DFT results

DFT (PBE) run on B1 LiCl finished: calculated smallest valence-to-conduction band gap at the same k-point = 6.288 eV [experimental value: optical gap 8.6 eV (lowest absorption peak)]
PET-OMat, quasi-harmonic to first order (on a structure that the potential relaxed and DFT didn't) run on CoLi2SiO4 (space group Pc, No. 7) finished: average linear thermal expansion coefficient at 300 K (machine-learning potential) = 15.0 ×10⁻⁶ K⁻¹, linear thermal expansivity α averaged over 300–1000 K with a machine-learned force field = 18.3 ×10⁻⁶ K⁻¹, Grüneisen γ (300 K, ML potential) = 1.34
r2SCAN meta-GGA run on LiCuS (space group P42/mmc) finished: calculated Eg = 0.77 eV [experimental value: LiCuS (phase not stated): optical gap 2.5 eV (forbidden direct transition assumed, sputtered film, optical transmission and reflection)]
r2SCAN meta-GGA run on intermetallic La5ThIn2 (space group P4/mmm, No. 123) finished: formation enthalpy = -0.35 eV/atom
DFT (PBEsol) run on intermetallic AgMgPdSn (space group F-43m, No. 216) finished: mean atomic volume = 17.5 Å³/atom
LAK run on A15 Mo3Ge (space group Pm-3n) finished: calculated Eg = 0.00 eV [experimental value: band gap 0 eV (a metal, no gap)]
r2SCAN meta-GGA run on cobalt sulfide (Co3S4) (space group C2/m, No. 12) finished: magnetization M = 0.00 μB per atom
r2SCAN+rVV10 run on thallium chromium sulfide (TlCrS2) (space group R3m, No. 160) finished: magnetization M = 0.75 μB per atom [experimental value: TlCrS2 (phase not stated): saturation moment per atom 0.497 μB (powder, 3 K)]
r2SCAN+rVV10 run on intermetallic CaBe13 (space group Fm-3c, No. 226) finished: mean atomic volume = 9.6 Å³/atom
r2SCAN meta-GGA run on sodium manganese fluoride (NaMnF3) (space group P1, No. 1) finished: theoretical density = 3.42 g/cm^3, energy relative to the most stable decomposition products = 18 meV atom⁻¹, cohesive energy per atom = 4.31 eV/atom [experimental value: NaMnF3 (Pnma): density 3.492 g/cm³ (X-ray density)]
r2SCAN meta-GGA run on lithium tin phosphide (LiSnP) (space group P63mc, No. 186) finished: optical dielectric constant = 10.62
HSE06 hybrid DFT run on PON (space group P1, No. 1) finished: calculated Eg = 6.37 eV
SevenNet-0 (machine-learned potential) run on B2 CuPd (space group Pm-3m, No. 221), ε_biax = -2.4% in the (001) plane finished: minimum optical phonon frequency ω_min at the Γ point (imaginary modes negative) = 189.0 cm^-1
rev-vdW-DF2 run on aluminum gallium nitride (Al2GaN3) (space group I4/mmm, No. 139), using the Sc2GaN3 cell parameters finished: calculated smallest valence-to-conduction band gap at the same k-point = 1.178 eV [experimental value: Al2GaN3 (alloy, P63mc): band gap 4.87 eV (film, optical transmittance and reflectance)]
r2SCAN meta-GGA run on sodium barium iron hydride (NaBaFeH7) (space group P-421m, No. 113), treated as non-magnetic finished: theoretical density = 3.38 g/cm^3, cohesive energy per atom = 2.73 eV/atom
r2SCAN+rVV10 with independent particles and r2SCAN+rVV10's gap run on matlockite-type BiOI finished: high-frequency dielectric constant ε∞ in the independent-particle approximation = 7.49, polarization anisotropy of the absorption onset = 0.39 eV
DFT (PBEsol) run on CrCS (space group Pmn21, No. 31) finished: density of electronic states g(E) within roughly 0.4 eV on either side of the Fermi level = 0.633 states/eV per atom
r2SCAN+rVV10 run on lutetium tin oxide (Lu2SnO2) (space group I4/mmm, No. 139) finished: lowest principal plasma energy = 0.58 eV, planar-surface αs = 44 %, plasmonic FOM (−Re ε/Im ε) at 633 nm = 0.54, reflectivity at 633 nm = 66 %, visible light transmission (VLT) at 10 nm film thickness = 94 %, polarised reflectance contrast ΔR at 633 nm = 65 points
DFT (PBEsol) run on ordered Cd0.5Mg0.5S (space group R3m, No. 160) finished: G_VRH = 17.61 GPa, isotropic Young's modulus in the Voigt–Reuss–Hill (VRH) scheme = 48.06 GPa, single-crystal elastic constant C11 = 89.54 GPa, single-crystal elastic constant C12 = 47.90 GPa, single-crystal elastic constant C13 = 41.34 GPa
DFT (PBE) run on VOBr (space group Pmmn) finished: theoretical density = 3.96 g/cm^3, energy relative to the most stable decomposition products = 52 meV atom⁻¹, cohesive energy per atom = 4.91 eV/atom, DOS at EF = 0.86 per eV per atom [experimental value: density 4.53 g/cm³ (X-ray density)]
r2SCAN meta-GGA run on B2 AlNi (space group Pm-3m, No. 221) finished: density of electronic states g(E) within roughly 0.2 eV on either side of the Fermi level = 0.397 states/eV per atom, average Fermi velocity = 7.626 10⁵ m/s
r2SCAN+rVV10 run on Cs2MoO2S2 (space group C2/c) finished: magnetization M = 0.00 μB per atom
DFT (PBEsol) run on niobium carbide (NbC) (space group F-43m, No. 216), +0.75% uniaxial strain parallel to [111] finished: mean atomic volume = 13.8 Å³/atom [experimental value: unstrained NbC (Fm-3m): volume 11.16 Å³/atom (diffraction)]
r2SCAN meta-GGA run on intermetallic Li4Hg (space group I4/m, No. 87) finished: theoretical density = 4.29 g/cm^3, energy relative to the most stable decomposition products = -6 meV atom⁻¹, cohesive energy per atom = 1.59 eV/atom, DOS at EF = 0.37 per eV per atom
r2SCAN, quasi-harmonic to first order run on Cd3CaGe4P8 (space group P-4, No. 81) finished: thermal expansion coefficient along the c axis at 300 K calculated with r2SCAN = -8.3 ×10⁻⁶ K⁻¹
DFT (PBEsol) run on calcium aluminum silicide (Ca2Al3Si) (space group R-3m, No. 166), wavelength: 633, thickness: 10 finished: b* color value (+ yellow, − blue) = 2, chroma in the L*a*b* color space = 2, planar-surface αs = 37 %, visible light transmission (VLT) at 10 nm film thickness = 18 %, bandwidth of hyperbolic dispersion = 0.00 eV, polarised reflectance contrast ΔR at 633 nm = 4 points
r2SCAN+SOC run on 1T-TiSSe (space group P3m1, No. 156), 2D form, 3 ML (remark: doubtful: it includes the strain energy of another functional's geometry) finished: energy of cleavage = 0.07 J/m^2
r2SCAN+rVV10 run on NbSeSCl2 (space group Cm) finished: theoretical density = 4.06 g/cm^3, energy relative to the most stable decomposition products = 1 meV atom⁻¹, cohesive energy per atom = 4.26 eV/atom
r2SCAN+rVV10 run on KCd4SbP2 (space group R-3m) finished: electron effective mass = 0.11 m_e
DFT (PBE) run on LaAl (space group Cmcm) finished: mean atomic volume = 29.5 Å³/atom
an optimally tuned hybrid (PBE-based) run on matlockite (PbClF) (space group P4/nmm) finished: tuned fraction of short-range exact exchange = 35.8 %, spread of the Wannier function used for tuning = 2.19 Å²
the Bethe-Salpeter equation (on r2SCAN's bands, from G0W0's gap) run on LuSbO3 (space group R-3, No. 148), gap: G0W0 finished: calculated first bright exciton energy (based on the G0W0 gap) = 4.97 eV